DFT results

We ran DFT-PBEsol on tetragonal Be2CuBS4 (I-4, #82) (compare: mixture) and found that its V_PBEsol is 14.02 Å³/atom and its energy of formation ΔEf (GGA-PBEsol) is -0.724 eV per atom.
When Lu3Pt5Al6 (Immm) (compare: mixture) is calculated with DFT-PBEsol, the V_PBEsol is 16.93 Å³/atom and the energy of formation ΔEf (GGA-PBEsol) is -1.102 eV per atom.
When hexagonal vanadium tungsten carbide (VWC2) (P63/mmc, #194) (compare: mixture) is calculated with DFT-PBEsol, the V_PBEsol is 9.60 Å³/atom and the energy of formation ΔEf (GGA-PBEsol) is -0.383 eV per atom.
We ran DFT-PBEsol on NaBiGe2O6 (R3) (compare: mixture) and found that its V_PBEsol is 10.70 Å³/atom and its energy of formation ΔEf (GGA-PBEsol) is -1.573 eV per atom.
We ran DFT-PBEsol on triclinic Ba3Ge7S17 (P1, #1) (compare: mixture) and found that its V_PBEsol is 23.59 Å³/atom and its energy of formation ΔEf (GGA-PBEsol) is -0.765 eV per atom.
We ran DFT-PBEsol on monoclinic radium azide (C2/c, #15) (compare: mixture) and found that its V_PBEsol is 18.61 Å³/atom and its energy of formation ΔEf (GGA-PBEsol) is -0.200 eV per atom.
We ran DFT-PBEsol on hexagonal neodymium zirconium antimonide (Nd3ZrSb5) (P63/mcm, #193) (compare: mixture) (remark: 4f levels left out) and found that its V_PBEsol is 26.46 Å³/atom and its energy of formation ΔEf (GGA-PBEsol) is -1.017 eV per atom.
When Ti3O4 (I4/mmm) (compare: mixture) is calculated with DFT-PBEsol, the V_PBEsol is 9.72 Å³/atom and the energy of formation ΔEf (GGA-PBEsol) is -2.909 eV per atom.
When tetragonal thorium nickel silicide (ThNi2Si2) (I4/mmm, #139) (compare: structure) is calculated with DFT-PBEsol, the V_PBEsol is 15.48 Å³/atom and the energy of formation ΔEf (GGA-PBEsol) is -0.907 eV per atom. Experiment gives it a volume of 15.87 Å³/atom (diffraction).
We ran DFT-PBEsol on hexagonal titanium aluminum boride (Ti2AlB2) (P-6m2, #187) (compare: mixture) and found that its V_PBEsol is 11.84 Å³/atom and its energy of formation ΔEf (GGA-PBEsol) is -0.824 eV per atom.
When orthorhombic calcium nickel silicide (CaNi5Si3) (Cmcm, #63) (compare: mixture) is calculated with DFT-PBEsol, the V_PBEsol is 13.46 Å³/atom and the energy of formation ΔEf (GGA-PBEsol) is -0.645 eV per atom.
We ran DFT-PBEsol on KCu2Se2 (I4/mmm) (compare: unasked) and found that its V_PBEsol is 20.66 Å³/atom and its energy of formation ΔEf (GGA-PBEsol) is -0.530 eV per atom. When KCu2Se2 (Fmmm) is measured, the volume is 21.91 Å³/atom (diffraction).